DFT results

Within PBE0, a pair made of Si on the N site and a missing N atom in beta-Si3N4 (space group P63/m) (remark: Si_N–v_N(-4) may not be converged; at or just beyond a band edge in HSE06) is found to have a transition level above valence band (-3/-4) of 6.23 eV and a transition level below conduction band (-3/-4) of 0.30 eV.
Within HSE12, the (100) surface of stannite Cu2HgSiTe4 (space group I-42m) (6.1 Å film) is found to have a surface ionization energy of 5.55 eV.
ordered Hf2.5Zr0.5Zn2 (space group P4/mmm) was studied in r²SCAN, where its absorption of a small sphere in water (400 to 700 nm) equals 13 μm²/μm³ and its absorption of a small sphere in water (700 to 1350 nm) equals 4.6 μm²/μm³.
Within EAM (force field), TiTaCu (space group P4/nmm) is found to have an elastic constant C44 of 70.43 GPa, a Poisson's ratio (Hill average) of 0.333, a longitudinal speed of sound in a polycrystal of 3.994 km/s, a transverse speed of sound in a polycrystal of 1.997 km/s and an elastic Debye temperature of 263.8 K.
NdNi2SbO6 (space group C2/m) was studied in r²SCAN+U+rVV10, where its density equals 6.34 g/cm³ and its energy above competing phases equals 305 meV/atom.
Within RPBE, MoF5 (space group C2/m) (remark: it relaxed far from the starting structure) is found to have a volume of 22.0 Å³ per atom. In experiments on it, the volume is 14.65 Å³/atom (diffraction).
Within PBEsol, TaFe4Hg (space group F-43m) is found to have a net moment of 1.02 μB per atom.
SrPd6Sn4 (space group P-6m2) was studied in r²SCAN, where its calculated band gap equals 0.00 eV.
BaNi2Cu3 (space group Cmcm) was studied in r²SCAN, where its resistivity times mean free path equals 18.0 10⁻¹⁶ Ω m², its resistivity times mean free path, along the best axis equals 13.3 10⁻¹⁶ Ω m², its resistivity times mean free path, along the worst axis equals 35.0 10⁻¹⁶ Ω m² and its spin polarisation of the current, negative for the minority spin equals 0.00 %.
LiInSi (space group F-43m) was studied in r²SCAN, where its volume equals 20.2 Å³ per atom.
ScZr2V3N3 (space group Pmm2) was studied in r²SCAN, where its energy of formation equals -1.35 eV per atom.
ScInF6 (space group Fm-3m) was studied in PBEsol (remark: without LO-TO splitting), where its top optical phonon equals 632 cm⁻¹.
BaSr3Cu2Co2O12 (space group Cmm2) was studied in r²SCAN+U, where its volume equals 11.6 Å³ per atom.
HfPdSi (space group Pnma) was studied in r²SCAN, where its volume equals 16.0 Å³ per atom. As measured, it has a volume of 16.05 Å³/atom (diffraction).
MgSnN2 (space group Pna21) was studied in r²SCAN, where its electron density of states mass equals 0.19 m_e, its effective density of conduction states at 300 K equals 2e+18 per cm³, its distance to the next conduction band equals 2.45 eV, its hole mass equals 1.1 m_e, its hole density of states mass equals 1.6 m_e and its effective density of valence states at 300 K equals 5.3e+19 per cm³.
Y3Fe2Ni7 (space group R-3m) was studied in r²SCAN, where its bulk modulus equals 132 GPa.
GaCrV3Se8 (space group R3m) was studied in r²SCAN+SOC, where its orbital moments (spins along c, V) equals -0.015 μB and its orbital moments (spins along a, V) equals -0.028 μB.
Within r²SCAN, HfTi2V (space group P4/mmm) is found to have an electrons per atom (filled shells, Hf 5d) of 3.3, a band centre from the Fermi level (filled shells, Hf 5d) of -1.42 eV, an electrons per atom (filled shells, Ti 3d) of 2.9, a band centre from the Fermi level (filled shells, Ti 3d) of -1.35 eV, an electrons per atom (filled shells, V 3d) of 3.9 and a band centre from the Fermi level (filled shells, V 3d) of -1.71 eV.
Within r²SCAN+U, LuUO4 (space group R-3m) is found to have an energy above hull of 33 meV/atom and a density of 10.54 g/cm³.
Within r²SCAN, Zr6Sb2P (space group P-62m) is found to have a resistivity times mean free path along worst axis of 26.0 ×10⁻¹⁶ Ω m².
Li2FeScO4 (space group Imma) was studied in r²SCAN+U, where its calculated band gap equals 2.13 eV.
Within r²SCAN+rVV10 with HSE06 band edges, Pnma GdScO3(001) on Fddd Sc2Te3(001) (remark: 4f levels left out) is found to have a valence offset (film less substrate) of -3.60 eV and a conduction offset (film less substrate) of 2.36 eV.
Within r²SCAN, LiPa3U3S8 (space group R-3m) is found to have an energy above hull of 37 meV/atom, a cohesive energy of 5.83 eV/atom and a density of 8.16 g/cm³.
Within r²SCAN+rVV10 with HSE06 band edges, I222 Ag2BaSnSe4(001) on P63mc MgTe(10-10) is found to have a valence offset (film less substrate) of 0.759 eV and a conduction offset (film less substrate) of -1.48 eV.
Within r²SCAN, TlGe23Si11O68(AsO4) (space group P1) is found to have a volume of 15.1 Å³ per atom.
Within r²SCAN, Pd2OCl2 (space group I41/amd) is found to have a mean longitudinal polar phonon of 31 meV.
Within r²SCAN shifted to the HSE06 gap, Rb2ZrO3 (space group Cmcm) is found to have a refractive index at 589 nm (along a) of 1.76, a refractive index at 589 nm (along b) of 1.82 and a refractive index at 589 nm (along c) of 1.78.
Within r²SCAN, ZrPd9Sn2 (space group P4/mmm) is found to have a unscreened plasma energy of free electrons of 2.90 eV, a least unscreened plasma energy over polarisations of 2.66 eV, a sunlight absorbed by an opaque piece of 39 %, a daylight through a 10 nm film of 13 %, a width of hyperbolic range of 0.00 eV and a mean interband ε2 from 800 to 2500 nm of 39.
Within PBEsol, ScTi2InN (space group P4/mmm) is found to have a density of states within about 0.4 eV of the Fermi level of 0.822 states/eV per atom.
Cs4ZnSe3 (space group P-1) was studied in r²SCAN+rVV10, where its net moment equals 0.00 μB per atom.
Within r²SCAN, G-phase Ti6Ni7Al16 is found to have a phonon energy below which half of the resistivity at 77 K lies of 11 meV.
Mn3PSe8 (space group R-3m) was studied in r²SCAN+rVV10, where its rms displacement at 298 K (Mn, c) equals 0.122 Å, its rms displacement at 298 K (Mn, perpendicular to c) equals 0.080 Å, its rms displacement at 298 K (P, c) equals 0.122 Å, its rms displacement at 298 K (P, perpendicular to c) equals 0.084 Å, its rms displacement at 298 K (Se, c) equals 0.117 Å and its rms displacement at 298 K (Se, perpendicular to c) equals 0.092 Å.